Simulation summary

Crystal	Symmetry	Case	Theory	Remark	Result	expt.
Ti$_2$RuZn	P4/mmm, tetragonal	uniaxial strain ε = +2% along [001]	GGA-PBEsol	-	lowest Γ-point phonon frequency excluding acoustic modes (imaginary reported as negative) 153.0 1/cm	-
CsTiMoO$_4$(AsO$_4$)	P3, trigonal	-	r2SCAN meta-GGA	-	computed minimum vertical gap between the valence and conduction bands 3.35 eV	-
HfRhSi$_2$	Pnma, orthorhombic	-	r2SCAN meta-GGA	-	ħω_p (intraband, unscreened) 2.86 eV; lowest principal unscreened plasma frequency 1.79 eV; lowest plasmon frequency 20.51 eV; α$_s$ (opaque sample) 50 %; daylight transmission at 10 nm thickness 17 %; hyperbolic window width 0.00 eV	-
Sr2GaAlTe5	Cmc21	-	r2SCAN+rVV10	-	m$_h$* (∥ a) 0.42 m0; hole effective mass along the c axis 0.93 m0; hole effective mass along b 2.1 m0	-
HfMoSi$_2$C$_4$	P3m1, trigonal	(0001) plane strained biaxially by +2%, remaining dimensions unchanged	r2SCAN meta-GGA	-	strain energy per atom 13.90 meV per atom; mean biaxial stress (tension positive) 8.594 GPa	-
LaPaN$_2$Te	I4mm, tetragonal	-	r2SCAN meta-GGA	-	constant-volume specific heat (Cv, 298 K) 0.203 J/(g K)	-
TaPd14Cu	P4/mmm	-	r2SCAN meta-GGA	-	reflectivity at 450 nm 61 %; reflectivity at 550 nm 64 %; reflectivity at 633 nm 67 %; reflectivity at 650 nm 67 %	-
ordered Sb$_2$Se$_{0.75}$S$_{2.25}$	P$\bar{1}$, triclinic	-	r2SCAN+rVV10	-	volumetric mass density 4.91 g/cm³; energy above the lowest-energy combination of other phases 4 meV per atom; E$_{coh}$ 3.22 eV per atom	-
amorphous Si3N4	-	holes trapped by the film itself, mean over sites	HSE06 hybrid DFT	this method missed its lab check in oxides; a learned potential made the glass; only 2 of 6 sites gave a value	vertical charge transition level above the VBM, charge +2 to +1 3.62 eV; vertical charge transition level below the CBM, charge +2 to +1 0.69 eV	-
Rb$_3$Hg$_2$MnCl$_9$	P$\bar{3}$m1, trigonal	-	HSE06 hybrid DFT	-	size of the largest magnetic moment inside any manganese atomic sphere 4.45 μ_B	-
SnV$_4$S$_8$	F$\bar{4}$3m, cubic	-	r2SCAN meta-GGA	-	DOS-weighted average of E − E$_{VBM}$ over occupied S 3p states -3.39 eV	-
SrLaScSiO$_6$(01$\bar{1}$5) surface	R3, rhombohedral	-	r2SCAN meta-GGA	-	E$_{surf}$ 1.2 J/m^2	-
Sr$_2$Ga$_3$Si	Fmmm, orthorhombic	-	r2SCAN meta-GGA	-	mean imaginary part of the interband dielectric function from 800 to 2500 nm 7.7	-
NaLaSe$_4$	P4/nbm, tetragonal	-	r2SCAN+SOC	-	spin splitting ΔE$_{VB}$ 0.00 meV; α (VB spin splitting) 0.00 eV Å; SOC-induced conduction-band spin splitting 0.00 meV; k-linear conduction-band spin-splitting coefficient 0.00 eV Å	-
Fe3Co2Ni7	C2	-	r2SCAN meta-GGA	-	density of states within about 0.4 eV of the Fermi energy 0.568 states/eV per atom; degree of spin polarisation around E$_F$ -50.35 %; highest spin moment of any atom 3.105 μ_B	-
HfZrB	C2/m, monoclinic	-	PET-OMAD-S (machine-learned potential)	-	total-energy difference E − E(ordered P2/m) 2.912 meV per atom	-
CdZnSe2	P3m1	Se on Cd's site	r2SCAN+rVV10 with HSE06 band edges	further charges may be stable	no. of unpaired electrons for defect charge +2 0.00; no. of unpaired electrons for defect charge +1 1; no. of unpaired electrons for defect charge 0 0.00; no. of unpaired electrons for defect charge -2 0.00	-
zinc-blende HgSe	F-43m	-	DFT-LDA	-	cell volume per atom 28 Å3/atom	volume = 28.07 Å³/atom (diffraction)
Ni$_9$CuSb$_2$	P4/mmm, tetragonal	-	r2SCAN meta-GGA	-	absolute value of the nuclear quadrupole coupling constant of antimony 21.6 MHz; highest NQR transition frequency for Sb 6.47 MHz	-
zirconium monophosphide	R3m, rhombohedral	neutral vacancy on the P sublattice (site 2 of 2), periodic cell with 28 atoms	HSE12s	-	density of states within about 0.4 eV of the Fermi energy 0.302 states/eV per atom	-
melt-quenched amorphous Mg$_{0.5}$Si$_{0.5}$O$_{1.091}$N$_{0.273}$	-	-	r2SCAN meta-GGA	a learned potential made the glass	dielectric constant κ (static) 8.159	-
CaBi$_2$TiO$_6$	P$\bar{6}$m2, hexagonal	-	SevenNet-l3i5 (machine-learned potential)	without LO-TO splitting	maximum zone-center phonon frequency (no LO-TO splitting) 685 1/cm	-
NH$_4$Sm(C$_2$O$_4$)(SO$_4$)·H$_2$O	P2$_1$/c, monoclinic	-	r2SCAN+rVV10	-	H–O nearest-neighbor distance 0.97 angstrom; N–H nearest-neighbor distance 1.02 angstrom; C–O nearest-neighbor distance 1.25 angstrom; S–O nearest-neighbor distance 1.47 angstrom; Sm–O nearest-neighbor distance 2.37 angstrom	-
La$_6$MoO$_{12}$	R$\bar{3}$, rhombohedral	antisite La on the Mo sublattice	HSE06 hybrid DFT	further charges may be stable	(−/3−) charge transition level above the VBM 0.84 eV; (−/3−) charge transition level below the CBM 2.88 eV	-
SrY$_4$Se$_5$	C2/m, monoclinic	-	r2SCAN+rVV10	-	maximum ρλ over the transport axes 36.8 ×10⁻¹⁶ Ω m²	-
lithium zinc germanate	Pc, monoclinic	-	r2SCAN meta-GGA	-	elastic stiffness C46 1.0 GPa	-
antimony trisulfide	C2/m, monoclinic	-	r2SCAN+rVV10	-	formation energy from the elements -0.3 eV per atom	Sb2S3 (amorphous, orange): formation enthalpy = -36 kcal/mol (298 K)
Zn$_2$FeV$_3$O$_8$	R$\bar{3}$m, rhombohedral	-	r2SCAN+U	has imaginary modes	most negative vibrational frequency of the lattice -315 1/cm; max. phonon frequency 702 1/cm	-
Cu$_2$PtO$_5$	C2/c, monoclinic	-	r2SCAN meta-GGA	-	K/G 2.47; longitudinal elastic wave velocity (v$_l$) 5.87 km/s; transverse sound velocity 3.01 km/s; Debye-averaged speed of sound 3.37 km/s; Debye characteristic temperature 462 K; κ$_{min}$ 1.4 W/(m K)	-
AlSbGa$_2$Se$_4$Te$_2$	R3m, rhombohedral	1/1 superlattice	rev-vdW-DF2	-	formation energy from the elements -0.4 eV per atom	-
BiSbS3	Pnma	-	r2SCAN shifted to the HSE06 gap+SOC	-	zero-frequency electronic refractive index 3.53; high-frequency dielectric constant ε$_∞$ 12.5; n(589 nm) 4.42; long-wavelength refractive-index anisotropy 0.419; birefringence Δn at 589 nm 1.052; direct-transition absorption onset at α = 1 × 10⁴ cm⁻¹ 1.55 eV	-
R$\bar{3}$m PdCoO$_2$(0001) on top of Cmc2$_1$ Zn$_2$PN$_3$(100)	-	-	r2SCAN+rVV10	this method failed a lab check: work of separation	work of separation 2.74 J/m^2	-